Computed values

Q: What does HSE06 give for Ag2KPS4 (I-42m)?
A: The lattice constant a is 6.621 Å, the lattice constant c is 8.471 Å, the density is 3.703 g/cm³ and the mean distance to the nearest neighbour is 2.335 Å.
As measured, it has a = 6.647, c = 8.169 Å (diffraction).

Q: What does r²SCAN+rVV10 give for a C15 MgCu2(100)/tetragonal ZrO2(001) junction?
A: The shortest distance across is 1.99 Å and the interface dipole is -0.362 eV.

Task: estimate the r²SCAN+rVV10 result for Sc2Cs2TeSe3 (P3m1).
Answer: mean Bader charge (Cs) 0.75 e, mean Bader charge (Sc) 1.80 e, mean Bader charge (Te) -1.19 e and mean Bader charge (Se) -1.30 e

Q: What does r2SCAN give for Pu2F5 (plutonium fluoride) (C2/c)?
A: The shear modulus is 37.7 GPa, the Young's modulus is 99.3 GPa, the Poisson ratio is 0.32, the density is 9.41 g/cm³, the hydrostatic bulk modulus is 89.0 GPa and the universal anisotropy index is 0.35.

Q: What does HSE06+SOC give for positive charge carriers (holes) in MgP2 (magnesium phosphide) (Cmce)?
A: The highest power factor over relaxation time (300 K) is 4.6 ×10¹⁰ W/(m K² s).

Task: estimate the HSE06 result for AgBiCr2O8 (silver bismuth chromium oxide) (I-4).
Answer: calculated least direct gap 2.55 eV, calculated band gap with spin-orbit coupling 2.28 eV and calculated least direct gap with spin-orbit coupling 2.30 eV

Task: estimate the HSE06 result for a random alloy of CuAlS1.5Se0.5 (I-42d).
Answer: calculated band gap 2.90 eV

Task: estimate the r2SCAN result for Ca2Ge7O16 (P-4b2).
Answer: volume 12.0 Å³/atom
Experiment gives it a volume of 11.92 Å³/atom (295 K, diffraction).